Calculated properties

Task: estimate the DD-RSH-CAM with spin-orbit coupling result for magnesium zirconate (R-3, #148).
Answer: theoretical band-gap energy 7.7 eV

Q: What does HSE06 hybrid DFT give for Sr2PbB3P3O15 (C2, #5) (uniaxial strain ∥ [100]: +3%, transverse dimensions constant)?
A: The theoretical band-gap energy is 6.5 eV.

Q: What does DFT-LDA give for vanadium(III) fluoride (C2/m, #12)?
A: The theoretical band-gap energy is 0.0 eV.

Q: What does HSE06 hybrid DFT give for Co2PdSiO4 (Fmm2, #42) ((001) biaxial strain, ε = -1.5%)?
A: The theoretical band-gap energy is 1.2 eV.

Q: What does HSE06 hybrid DFT give for cobalt aluminate (Fd-3m, #227)?
A: The theoretical band-gap energy is 5.1 eV.
In experiments on CoAl2O4 (Fd-3m), the band gap is 3.9 eV (powder, nanostructure, diffuse reflectance).

Q: What does HSE06 hybrid DFT give for Rb2Ca2(SO4)3 (P2_13, #198)?
A: The theoretical band-gap energy is 7.3 eV.

Q: What does HSE06 hybrid DFT give for antifluorite sodium selenide (Fm-3m, #225) (using the r2SCAN-rVV10 relaxed structure)?
A: The theoretical band-gap energy is 3.0 eV.

Task: estimate the evGW0@r²SCAN result for ScGa2Al2N5 (R3m).
Answer: theoretical band-gap energy 3.9 eV

Task: estimate the HSE06 hybrid DFT result for CdHfZn4 (P6/mmm, #191).
Answer: theoretical band-gap energy 0.0 eV

Q: What does HSE06 hybrid DFT give for Ca3RuC4 (C2/m)?
A: The theoretical band-gap energy is 0.0 eV.

Q: What does HSE06 hybrid DFT give for Cs6Cd2O5 (Cm, #8)?
A: The theoretical band-gap energy is 2.6 eV.

Q: What does HSE06+D3 give for ZrPt2S3Se3 (P3m1, #156)?
A: The theoretical band-gap energy is 0.9 eV.

Q: What does HSE06 hybrid DFT give for 2H delafossite silver aluminate?
A: The theoretical band-gap energy is 2.9 eV.
In experiments on AgAlO2 (Pna21), the band gap is 2.95 eV (powder).

Task: estimate the OFR2 result for Cu5Al2 (I4/mmm, #139) (at p = 2.5 GPa).
Answer: theoretical band-gap energy 0.0 eV

Q: What does PBE0 give for BaCuCrTeS2 (P2_1/m, #11)?
A: The theoretical band-gap energy is 1.8 eV.

Task: estimate the DD-RSH-CAM+SOC result for ordered Cd0.25Hg0.5Mg0.25Te (I-4, #82).
Answer: theoretical band-gap energy 1.1 eV

Q: What does r²SCAN+rVV10 give for ordered Rb0.5K2.5Bi (P3m1, #156)?
A: The theoretical band-gap energy is 0.4 eV.

Q: What does optB86b-vdW give for tetragonal germanium dioxide?
A: The theoretical band-gap energy is 1.5 eV.
Experimentally, it has a band gap of 4.6 eV (rutile, single crystal, spectroscopic ellipsometry).

Task: estimate the HSE06 hybrid DFT result for KAlS2 (I-4m2).
Answer: theoretical band-gap energy 3.7 eV

Task: estimate the G₀W₀@r²SCAN+U with spin-orbit coupling result for alpha-cobalt(II) iodide (P-3m1, #164) (structure optimized with r2SCAN+rVV10+U).
Answer: theoretical band-gap energy 3.0 eV

Q: What does HSE06 hybrid DFT give for FeBrF3 (P2_1, #4)?
A: The theoretical band-gap energy is 0.0 eV.

Q: What does WC give for Ba3SrFe2S9 (P3m1) (remark: not the ground state)?
A: The theoretical band-gap energy is 0.0 eV.

Q: What does rSCAN give for MgZr2Rh3 (P4/mmm)?
A: The theoretical band-gap energy is 0.0 eV.

Q: What does HSE06 hybrid DFT give for Cs2HgSn3Se8 (P2_12_12_1, #19)?
A: The theoretical band-gap energy is 2.2 eV.
As measured, Cs2HgSn3Se8 (P212121) has a band gap of 1.96 eV (orthorhombic).